{"compound": "Li₂HgZnSb₂", "space_group": "P4̄m2, no. 115", "method": "HSE06", "volume [Å³ per atom]": 22}
{"compound": "Er₄Mg₃In", "space_group": "Im3̄m, no. 229", "system": "nonmagnetic calculation", "method": "PBE", "volume [Å³ per atom]": 26}
{"compound": "PbNiF₈", "space_group": "P1̄, no. 2", "method": "PBE", "volume [Å³ per atom]": 15}
{"compound": "barium monoferrite", "space_group": "Cmc2₁, no. 36", "experiment": "volume = 15.40 Å³/atom (diffraction)", "method": "r²SCAN", "volume [Å³ per atom]": 15}
{"compound": "ScBe₂", "space_group": "P6/mmm, no. 191", "method": "r²SCAN", "volume [Å³ per atom]": 14}
{"compound": "B2 YIr", "space_group": "Pm-3m", "experiment": "volume = 19.65 Å³/atom (diffraction)", "method": "PBEsol", "volume [Å³ per atom]": 19}
{"compound": "NaIrPtP2", "space_group": "P3121", "method": "PBE", "volume [Å³ per atom]": 19}
{"compound": "Si₂H₆Se", "space_group": "P4₂nm, no. 102", "experiment": "Si2H6Se (P43212): volume = 14.95 Å³/atom (diffraction)", "method": "r2SCAN+D4", "volume [Å³ per atom]": 16}
{"compound": "Hf₂TiC₃", "space_group": "P3̄m1, no. 164", "method": "PBEsol", "volume [Å³ per atom]": 11}
{"compound": "palladium", "system": "(001) plane strained biaxially by +2.25%", "experiment": "unstrained Pd (Fm-3m): volume = 14.75 Å³/atom (diffraction)", "method": "WC", "volume [Å³ per atom]": 15}
{"compound": "otavite (cadmium(II) carbonate)", "experiment": "volume = 11.39 Å³/atom (diffraction)", "method": "r²SCAN", "volume [Å³ per atom]": 12}
{"compound": "Li₃La₃Bi₄", "space_group": "I4̄3d, no. 220", "method": "PBE", "volume [Å³ per atom]": 27}
{"compound": "rock-salt scandium monoselenide", "space_group": "Fm3̄m, no. 225", "experiment": "volume = 20.09 Å³/atom (diffraction)", "method": "r²SCAN", "volume [Å³ per atom]": 20}
{"compound": "SrCdSi", "space_group": "P-6m2", "method": "PET-MAD-S 1.6 (machine-learned potential)", "volume [Å³ per atom]": 27}
{"compound": "InGa2Al3Sb6", "space_group": "Pm", "method": "r²SCAN", "volume [Å³ per atom]": 30}
{"compound": "CuNi2Si", "space_group": "Fm-3m", "method": "PBEsol", "volume [Å³ per atom]": 11}
{"compound": "LaTiN₂", "space_group": "P4/nmm, no. 129", "method": "r²SCAN", "volume [Å³ per atom]": 14}
{"compound": "Ba₂FeTiO₆", "space_group": "R3̄m, no. 166", "method": "r²SCAN", "volume [Å³ per atom]": 13}
{"compound": "Ti₂O₃(OH)₂·2H₂O", "space_group": "Fmm2, no. 42", "method": "r2SCAN+rVV10", "volume [Å³ per atom]": 9}
{"compound": "hydrogen chloride", "space_group": "P2₁3, no. 198", "experiment": "HCl (Cmc21): volume = 19.77 Å³/atom (diffraction)", "method": "r2SCAN+D4", "volume [Å³ per atom]": 19}
{"compound": "B₂NP", "space_group": "P3m1, no. 156", "system": "(0001) plane strained biaxially by +1.5%", "method": "PBEsol", "volume [Å³ per atom]": 9}
{"compound": "barium zinc orthosilicate", "space_group": "P6₃, no. 173", "method": "r²SCAN", "volume [Å³ per atom]": 15}
{"compound": "gallium(III) nitride", "system": "at 12 GPa", "experiment": "GaN (P63mc) at ambient pressure: volume = 11.52 Å³/atom (diffraction)", "method": "GFN1-xTB (tight binding)", "volume [Å³ per atom]": 12}
{"compound": "SrSiB₂O₆", "space_group": "C2/c, no. 15", "method": "PBE", "volume [Å³ per atom]": 9}